DFT results

Br6CaLi2Pb (space group R3, #146)
functional: DFT-r2SCAN
min. optical phonon freq. at Γ (imag. as negative): 47.95 cm-1

Gd2O7V2 (space group Fd-3m, #227), (110) surface plane, top layer GdVO3, then 2 O and, on the other side, top layer 2 O, then GdV
functional: DFT-r2SCAN
average surface energy: 1.04 J/m²
isotropic part of the mean tensile surface stress: 1.3 N/m

inverse spinel CoGa2O4 (space group Imma, #74)
functional: DFT-HSE06
theoretical VBM–CBM gap: 2.6 eV
experiment: CoGa2O4 (spinel, Fd-3m): optical gap = 3.55 eV (single crystal, pseudo-direct, optical absorption)

BiScTe3 (space group R3m)
functional: r2SCAN+rVV10
principal component of the electric field gradient at the bismuth site: 3.06 ×10²¹ V/m²
(Vxx − Vyy)/Vzz at the Bi site: 0.00
Bi quadrupolar coupling constant CQ (absolute value): 31.2 MHz
highest NQR transition frequency for Bi: 5.20 MHz
principal component of the electric field gradient at the scandium site: 0.22 ×10²¹ V/m²
(Vxx − Vyy)/Vzz at the Sc site: 0.00

CdCrO4 (space group Cmcm, #63), at 300 K
functional: DFT-r2SCAN
κ_lat: 3.8 W m⁻¹ K⁻¹
isotopically pure κph: 3.8 W m⁻¹ K⁻¹
κph with boundary scattering for 100 nm grains: 2.6 W m⁻¹ K⁻¹
lattice component of thermal diffusivity: 1.8 mm²/s
volumetric specific heat at constant volume: 2.14 MJ/(m³ K)
heat-capacity-weighted mean anharmonic linewidth relative to frequency (%): 3.3

Ag2LaMg (space group P6_3/mmc, #194), (10-10) surface plane, 4.2 Å film
functional: DFT-PBEsol
mean density of states in a window of roughly ±0.2 eV centred on EF: 0.931 states/eV per atom

AgGaSe3Zn (space group Cm, #8)
functional: the study of doping limits (r2SCAN, against HSE06's band edges)
n-type pinning energy below the CBM: 0.20 eV
p-type Fermi level limit above Ev: -0.11 eV

Fe3InSn2 (space group P6/mmm, #191), at 4 GPa
functional: DFT-PBEsol
net spin moment: 0.0 μB per atom

Rh3Si4 (space group Pnma, #62)
functional: DFT-r2SCAN
Rh 4d PDOS at EF (states/eV/Rh atom): 0.12
Si 3p PDOS at EF (states/eV/Si atom): 0.092

AlH2Na3O9P2 (space group C2/m, #12)
functional: DFT-r2SCAN
single-axis rms displacement u_rms (Na, 0 K): 0.072 Å
single-axis rms displacement u_rms (Al, 0 K): 0.045 Å
single-axis rms displacement u_rms (H, 0 K): 0.132 Å
single-axis rms displacement u_rms (P, 0 K): 0.041 Å
single-axis rms displacement u_rms (O, 0 K): 0.059 Å

YxNi1−xN (x = 0.967) (space group Fm-3m, #225), random solid solution
functional: DFT-r2SCAN
mixing energy: 29.1 meV atom⁻¹
interaction parameter Ω: 1.808 eV per shared site
net spin magnetic moment per atom: 0.03 μB per atom
theoretical density: 5.82 g/cm³
(V − V_Vegard)/V_Vegard: 0.8 %

Ga3In2N5 (space group Cm, #8), neutral In antisite on the Ga site (site 3 of 3), 30-atom cell
functional: DFT-r2SCAN
avg. 1NN radial relaxation around the defect (+ outward, − inward): 0.153 Å
maximum host-atom displacement Δr_max: 0.173 Å

Ba4Cu2O9Sc2 (space group Fmmm, #69)
functional: DFT-HSE06
theoretical VBM–CBM gap: 2.4 eV

Hf3Ni2Ir (space group Cmmm)
functional: DFT-r2SCAN
first-neighbor distance r(Hf–Ni): 2.63 Å
first-neighbor distance r(Hf–Ir): 2.75 Å

Eu3Ga2P4 (space group C2/c, #15)
functional: DFT-r2SCAN
elastic stiffness constant C11: 108 GPa
elastic stiffness constant C12: 27.4 GPa
elastic stiffness constant C13: 36.7 GPa
elastic stiffness constant C22: 133 GPa
elastic stiffness constant C23: 29.1 GPa
elastic stiffness constant C33: 89.9 GPa

Na3O8TiV3 (space group C2/m, #12)
functional: r2SCAN+U
formation energy per atom: -2.5 eV/atom

La3RhZn (space group Fmmm, #69)
functional: DFT-r2SCAN
elastic stiffness constant C44: 20.0 GPa
elastic stiffness constant C55: 10.6 GPa
elastic stiffness constant C66: 2.3 GPa

K3Ta2AsS11 (space group Cc)
functional: DFT-PBE
formation energy per atom: -0.8 eV/atom

AsSe2 (space group C2, #5)
functional: DFT-HSE06
theoretical VBM–CBM gap: 1.8 eV

rock salt CaSe
functional: r2SCAN+rVV10
formation energy per atom: -2.3 eV/atom
experiment: formation enthalpy = -88 kcal/mol (298 K)

KCdCrCl6 (space group P-31c)
functional: r2SCAN+U+rVV10 shifted to the HSE06 gap
n(0): 1.76
ε_inf: 3.09
n(589 nm): 1.79
optical birefringence (λ → ∞): 0.030
589 nm birefringence: 0.034
Vd: 29

zinc blende CdS (space group F-43m, #216)
functional: TASK
theoretical VBM–CBM gap: 2.6 eV
experiment: band gap = 2.42 eV (sphalerite, 298 K)

AlCr3VS8 (space group R3m), (12-32) surface, ending in CrS2 (out of CrVS4) over CrS2 (out of Cr2S3) and Al, from the bulk band edges
functional: DFT-HSE06
surface electron affinity χ: 5.0 eV

O5PPt (space group C2/c, #15)
functional: DFT-r2SCAN
elastic stiffness constant C11: 316 GPa
elastic stiffness constant C12: 43.6 GPa
elastic stiffness constant C13: 115 GPa
elastic stiffness constant C22: 93.6 GPa
elastic stiffness constant C23: 53.3 GPa
elastic stiffness constant C33: 233 GPa

CN5Ta6 (space group Amm2, #38)
functional: DFT-PBEsol
mean density of states in a window of roughly ±0.4 eV centred on EF: 0.126 states/eV per atom

ferberite (FeWO4) (space group P2/c)
functional: rVV10
lattice parameter a: 4.707 Å
cell parameter along the b axis: 5.749 Å
length of lattice vector c: 5.008 Å
β: 89.26 degrees
experiment: a = 4.742, b = 5.716, c = 4.971 Å (single crystal, 300 K, single-crystal XRD, on the paper's own axes)

CaLa2ZrAs4 (space group P2/m)
functional: r2SCAN+rVV10
Zr quadrupolar coupling constant CQ (absolute value): 15.5 MHz
highest NQR transition frequency for Zr: 4.58 MHz

TbOI (space group P4/nmm)
functional: r2SCAN+rVV10
V/N: 24 Å³/atom

ZrO2–TiO2 glass (70 mol% ZrO2, 30 mol% TiO2)
functional: r2SCAN+rVV10
remark: a learned potential made the glass
Cahill-Pohl minimum thermal conductivity at 300 K: 1.1 W m⁻¹ K⁻¹
high-temperature limit of the Cahill-Pohl minimum thermal conductivity: 1.4 W m⁻¹ K⁻¹
longitudinal acoustic (LA) sound velocity vLA: 6.37 km/s
shear wave velocity: 3.27 km/s

F8Pb2Rh (space group P-1, #2)
functional: DFT-r2SCAN
net spin moment: 0.1 μB per atom

Cu2In2S3Se (space group C2, #5), Br interstitial defect
functional: r2SCAN, against HSE06's band edges
donor ionization energy: 0.51 eV
depth of the defect's deepest level from the nearer band edge: 0.51 eV

CaTl2I4 (space group C2/m)
functional: MACE-MPA-0 (machine-learned potential)
remark: doubtful: it relaxed to a cell whose proportions differ from the given one's by over 8%; without LO-TO splitting
highest-frequency Γ mode without LO–TO splitting: 156 cm-1